Calculated properties

[r2SCAN meta-GGA] N3Ti2Y in Immm: shear modulus G = 139 GPa, Young's modulus E = 347 GPa
[r2SCAN+rVV10] PtSiSb in Pbca: shear modulus G = 88 GPa, Young's modulus E = 218 GPa
[r2SCAN meta-GGA] tetragonal Fe2B in I4/mcm: shear modulus G = 138 GPa
[r2SCAN meta-GGA] GePt2Zr2 in P4/mbm: shear modulus G = 41.4 GPa, Young's modulus E = 114 GPa, Poisson's ratio (μ) = 0.38, ρ = 11.4 g/cm³, bulk modulus = 163 GPa, universal anisotropy = 1.7
[r2SCAN meta-GGA] C3Hf4 in R-3m: shear modulus G = 94.8 GPa, Young's modulus E = 242 GPa, Poisson's ratio (μ) = 0.28, ρ = 12.5 g/cm³, bulk modulus = 182 GPa, universal anisotropy = 2.9
[r2SCAN meta-GGA] BiHgMg2Na7O12Te in C2: shear modulus G = 53 GPa, Young's modulus E = 134 GPa
[r2SCAN+rVV10] CoCrSe4 in P2/m: shear modulus G = 21.2 GPa, Young's modulus E = 56.3 GPa, Poisson's ratio (μ) = 0.33, ρ = 6.20 g/cm³, bulk modulus = 50.4 GPa, universal anisotropy = 1.7
[r2SCAN meta-GGA] N3Sc4 in R-3m: shear modulus G = 88 GPa, Young's modulus E = 220 GPa
[r2SCAN+U] Mg4O5V in R-3m: shear modulus G = 129 GPa, Young's modulus E = 309 GPa
[r2SCAN meta-GGA] Pd2Si2Y in I4/mmm: shear modulus G = 59.5 GPa, Young's modulus E = 157 GPa, Poisson's ratio (μ) = 0.32, ρ = 7.00 g/cm³, bulk modulus = 140 GPa, universal anisotropy = 0.29
[r2SCAN meta-GGA] Ba4O6Pd in R-3c: shear modulus G = 39.6 GPa, Young's modulus E = 103 GPa, Poisson's ratio (μ) = 0.30, ρ = 6.51 g/cm³, bulk modulus = 84.1 GPa, universal anisotropy = 0.15
[r2SCAN meta-GGA] KNaNbO5Sm in P4/nmm: shear modulus G = 41.8 GPa, Young's modulus E = 108 GPa, Poisson's ratio (μ) = 0.29, ρ = 4.81 g/cm³, bulk modulus = 83.6 GPa, universal anisotropy = 0.75
[r2SCAN+rVV10] Ga2O6Sr3 in I4/mmm: shear modulus G = 63 GPa, Young's modulus E = 163 GPa
[r2SCAN meta-GGA] FeSi in C2/m: shear modulus G = 111 GPa, Young's modulus E = 276 GPa, Poisson's ratio (μ) = 0.25, ρ = 6.31 g/cm³, bulk modulus = 177 GPa, universal anisotropy = 1.2 [experiment: FeSi (P213): shear modulus = 116.5 GPa (ultrasonic interferometry with synchrotron X-rays), Young's modulus = 310 GPa; FeSi (bcc-type cubic): bulk modulus = 225 GPa (300 K); FeSi (cubic, P213): density = 6.1 g/cm³ (298 K)]
[r2SCAN+U+rVV10] Fe7I10Te2 in C2/m: shear modulus G = 8 GPa, Young's modulus E = 22 GPa
[r2SCAN meta-GGA] CaGa2In6 in C2/m: shear modulus G = 10.7 GPa, Young's modulus E = 29.6 GPa, Poisson's ratio (μ) = 0.38, ρ = 6.46 g/cm³, bulk modulus = 42.5 GPa, universal anisotropy = 1.2
[r2SCAN meta-GGA] C4HfNb3 in C2/m: shear modulus G = 210 GPa, Young's modulus E = 510 GPa
[r2SCAN meta-GGA] C6Cs2IrLiN6 in Fm-3m: shear modulus G = 5.2 GPa, Young's modulus E = 14.6 GPa, Poisson's ratio (μ) = 0.41, ρ = 3.35 g/cm³, bulk modulus = 27.9 GPa, universal anisotropy = 12
[r2SCAN meta-GGA] FeRh6Zn in P4/mmm: shear modulus G = 93.3 GPa, Young's modulus E = 247 GPa, Poisson's ratio (μ) = 0.33, ρ = 11.3 g/cm³, bulk modulus = 237 GPa, universal anisotropy = 1.3
[r2SCAN+rVV10] Ta2Te3 in C2/m: shear modulus G = 26 GPa, Young's modulus E = 65 GPa
[r2SCAN+rVV10] Ba2HfS6Zr in Fm-3m: shear modulus G = 46.2 GPa, Young's modulus E = 117 GPa, Poisson's ratio (μ) = 0.26, ρ = 4.91 g/cm³, bulk modulus = 81.9 GPa, universal anisotropy = 0.37
[r2SCAN+rVV10] patronite VS4 in C2/c: shear modulus G = 11.2 GPa, Young's modulus E = 28.7 GPa, Poisson's ratio (μ) = 0.29, ρ = 2.83 g/cm³, bulk modulus = 18.4 GPa, universal anisotropy = 4.8 [experiment: density = 2.83 g/cm³ (patronite, calculated from X-ray cell)]
[r2SCAN+rVV10] LuOI in P4/nmm: shear modulus G = 26.5 GPa, Young's modulus E = 65.0 GPa, Poisson's ratio (μ) = 0.23, ρ = 7.81 g/cm³, bulk modulus = 29.7 GPa, universal anisotropy = 4.0
[r2SCAN meta-GGA] delta′-NbN in P63/mmc: shear modulus G = 212 GPa, Young's modulus E = 525 GPa [experiment: NbN (hexagonal epsilon-NbN, P63/mmc): shear modulus = 200.5 GPa (ceramic, 300 K, ultrasonic interferometry); NbN (ε, hexagonal, P63/mmc): Young's modulus = 480 GPa]
[r2SCAN+rVV10] C6H6AgClO4 in Cmcm: shear modulus G = 9.5 GPa, Young's modulus E = 25.1 GPa, Poisson's ratio (μ) = 0.32, ρ = 2.68 g/cm³, bulk modulus = 22.2 GPa, universal anisotropy = 2.2
[r2SCAN+U] CaNi2O8P2 in R-3: shear modulus G = 52.6 GPa, Young's modulus E = 133 GPa, Poisson's ratio (μ) = 0.26, ρ = 4.17 g/cm³, bulk modulus = 80.3 GPa, universal anisotropy = 0.72
[r2SCAN+rVV10] Bi8Se7 in P-3m1: shear modulus G = 18.9 GPa, Young's modulus E = 48.3 GPa, Poisson's ratio (μ) = 0.28, ρ = 8.12 g/cm³, bulk modulus = 33.4 GPa, universal anisotropy = 2.1
[r2SCAN meta-GGA] GaO7SbY2 in Imma: shear modulus G = 104 GPa, Young's modulus E = 265 GPa, Poisson's ratio (μ) = 0.27, ρ = 6.04 g/cm³, bulk modulus = 192 GPa, universal anisotropy = 0.05
[r2SCAN meta-GGA] β-PbO2 in P42/mnm: shear modulus G = 49 GPa
[r2SCAN meta-GGA] Al6HfMn6 in Imm2: shear modulus G = 84.9 GPa, Young's modulus E = 199 GPa, Poisson's ratio (μ) = 0.17, ρ = 5.79 g/cm³, bulk modulus = 101 GPa, universal anisotropy = 0.16
[r2SCAN meta-GGA] Ti13S24 in P-1: shear modulus G = 35.6 GPa, Young's modulus E = 85.1 GPa, Poisson's ratio (μ) = 0.19, ρ = 3.24 g/cm³, bulk modulus = 40.2 GPa, universal anisotropy = 1.7
[r2SCAN meta-GGA] BaO17Si5Y4 in P21/m: shear modulus G = 53.5 GPa, Young's modulus E = 139 GPa, Poisson's ratio (μ) = 0.30, ρ = 4.16 g/cm³, bulk modulus = 115 GPa, universal anisotropy = 0.75